Computed values

When AlAs₃In₆P₄ (R3m) is calculated with DFT (PBEsol), the calculated smallest direct gap is 0.309 eV.
We ran CAM-B3LYP on GaInO₃ II (-0.8% isotropic strain within the (112̄0) plane) and found that its calculated smallest direct gap is 6.718 eV. In experiments on unstrained GaInO3 (β-Ga2O3 type, C2/m), the band gap is 3.3 eV (approximate).
When Cl₆K₂S (C2/m) is calculated with hybrid DFT (HSE06), the calculated smallest direct gap is 3.159 eV.
We ran hybrid DFT (HSE06) on SnSiN2 (Ima2) (at 20 GPa) and found that its calculated smallest direct gap is 1.488 eV.
We ran hybrid DFT (HSE06) on Ge₂O₇Sr₃ (I4/mmm) (uniaxial strain ∥ [110]: -1.5%) and found that its calculated smallest direct gap is 3.935 eV.
We ran HSEsol on AgHg2GaTe4 (I-42m) (+1.2% biaxial strain in the (001) plane) and found that its calculated smallest direct gap is 0.537 eV, its energy relative to the unstrained cell is 1.342 meV/atom and its mean in-plane stress, positive in tension is 0.563 GPa.
We ran MS-B86bl on AlIn₅N₆ (R3) and found that its calculated smallest direct gap is 0.360 eV.
We ran r2SCAN+rVV10 on AlAs₂B (R3m) and found that its calculated smallest direct gap is 0.847 eV.
When Al₂GaP₂Sb (Cm) is calculated with M08-HX, the calculated smallest direct gap is 3.316 eV.
We ran hybrid DFT (HSE06) on KMg4As3 (R-3m) and found that its calculated smallest direct gap is 1.543 eV and its hole mass (harmonic mean over directions) is 0.337 m_e.
We ran GW (G₀W₀@r2SCAN) on HgS₆Te₂Zn₇ (P3m1) ((0001) plane strained biaxially by +3%, remaining dimensions unchanged) and found that its calculated smallest direct gap is 1.167 eV.
When Ge4RuP4 (P1) (-1.5% biaxial strain in the (001) plane) is calculated with DFT (LDA), the calculated smallest direct gap is 1.189 eV.
We ran DFT (r2SCAN) on zinc-blende SeZn (F4̄3m) (uniaxial strain ∥ [111]: +3%) and found that its calculated smallest direct gap is 1.708 eV. Measurements on unstrained SeZn (F-43m) find a band gap of 2.8 eV (bulk).
We ran hybrid DFT (HSE06) on Ag₂O₄PbZn (I4̄) and found that its calculated smallest direct gap is 0.326 eV.
When SrAl2C2 (P-3m1) is calculated with LAK, the calculated smallest direct gap is 1.825 eV.
We ran DD-PBE0 on AgCu₂FrSe₂ (C2/m) (-1% isotropic strain within the (010) plane) and found that its calculated smallest direct gap is 3.127 eV.
When C₉H₇As₃ (P1̄) is calculated with DD-PBE0, the calculated smallest direct gap is 1.804 eV.
When O₂Te (Fdd2) (uniaxial strain ∥ [010]: +1%) is calculated with WC, the calculated smallest direct gap is 3.705 eV. Experimentally, unstrained O2Te (alpha-O2Te (paratellurite), P41212) has a smallest direct gap of 3.79 eV (powder, diffuse reflectance spectroscopy).
We ran HISS on C₆H₈N₁₀O₁₀ (P1̄) (at 6 GPa) and found that its calculated smallest direct gap is 3.614 eV.
We ran DFT (r2SCAN) on Cu₂O (Imma) (+0.5% isotropic strain within the (010) plane) (remark: doubtful: the gap is so narrow that the bands may be crossed or inverted) and found that its calculated smallest direct gap is 0.250 eV. Experimentally, unstrained Cu2O (Pn-3m) has a band gap of 2.17 eV.
We ran hybrid DFT (HSE06) on AsCsF₆Rb₂ (R3) and found that its calculated smallest direct gap is 6.270 eV.
When BiKO₂ (C2/c) is calculated with hybrid DFT (HSE06), the calculated smallest direct gap is 2.872 eV.
We ran HISS+SOC on BeO (Fm-3m) and found that its calculated smallest direct gap is 12.27 eV. Measurements on BeO (P63mc) find a band gap of 10.6 eV.
When Br₂CSe₄ (Pna2₁) is calculated with GW (G₀W₀@r2SCAN), the calculated smallest direct gap is 2.816 eV.